Crystal & Symmetry & Case & Method & Remark & Result & measured \\
\hline
MnPtBe$_2$ & Fm-3m & - & DFT-r2SCAN & - & density 10.08 g/cm³; cohesive energy 4.70 eV/atom; states at Fermi level 0.27 per eV per atom & - \\
orthorhombic InVO$_4$ & - & - & DFT-PBEsol & - & volume 13.6 Å³ per atom & volume 13.53 Å³/atom (diffraction) \\
rock-salt CaS & Fm-3m & - & DFT-PBEsol & - & hole mass (harmonic mean over directions) 0.473 m_e; shear modulus (Hill average) 42.14 GPa; Young's modulus (Hill average) 103.0 GPa; elastic constant C11 139.2 GPa; elastic constant C12 23.12 GPa & - \\
MnAs$_2$Se$_2$S$_2$ & C2/c & - & r²SCAN+rVV10 & - & density 4.46 g/cm³; energy above competing phases 40 meV/atom; cohesive energy 3.40 eV/atom & - \\
KAlSi & F-43m & - & DFT-PBEsol & without LO-TO splitting & highest zone-center phonon 303 cm⁻¹ & - \\
YNi$_2$As$_3$ & I4/mmm & - & DFT-r2SCAN & - & density 6.54 g/cm³; energy above competing phases 130 meV/atom; cohesive energy 4.34 eV/atom; states at Fermi level 0.44 per eV per atom & - \\
PtCuAl$_2$ & P3m1 & - & PET-MAD-S 1.6 (machine-learned potential) & - & formation energy -0.28 eV per atom & - \\
LiIrAl$_2$ & Fm-3m & - & LAK & doubtful: it includes the strain energy of another functional's geometry & formation energy -0.83 eV per atom & - \\
rock-salt RbBr & Fm-3m & - & DFT-PBEsol & - & bulk modulus 14 GPa & bulk modulus 13 GPa (rocksalt, 293 K) \\
TmNiBeSi & Cmc2$_1$ & - & DFT-PBE & - & volume 14.9 Å³ per atom & - \\
Ni$_6$Ge$_2$As & P-62m & - & DFT-r2SCAN & - & formation energy -0.25 eV per atom & - \\
K$_2$CdSn$_4$ & Imm2 & - & r²SCAN, of the electrons alone, at long wavelengths & - & birefringence 1.098; refractive index 3.279 & - \\
ordered Hf$_{0.25}$Zr$_{0.25}$Ti$_{0.5}$Si$_{0.5}$Ge$_{0.5}$ & Pm & 1/1 superlattice & r²SCAN+rVV10 & doubtful: it includes the strain energy of another functional's geometry & formation energy -0.79 eV per atom & - \\
TaSeS & P63mc & - & r²SCAN+rVV10 & - & density 7.75 g/cm³; states at Fermi level 0.50 per eV per atom & - \\
TlSn$_2$I$_5$ & I4/mcm & - & r²SCAN+rVV10 & - & density 6.06 g/cm³; energy above competing phases 4 meV/atom; cohesive energy 2.64 eV/atom & density 6.1 g/cm³ \\
SrTe$_3$ & P-42$_1$m & - & r²SCAN+rVV10 & - & volume 32.8 Å³ per atom & - \\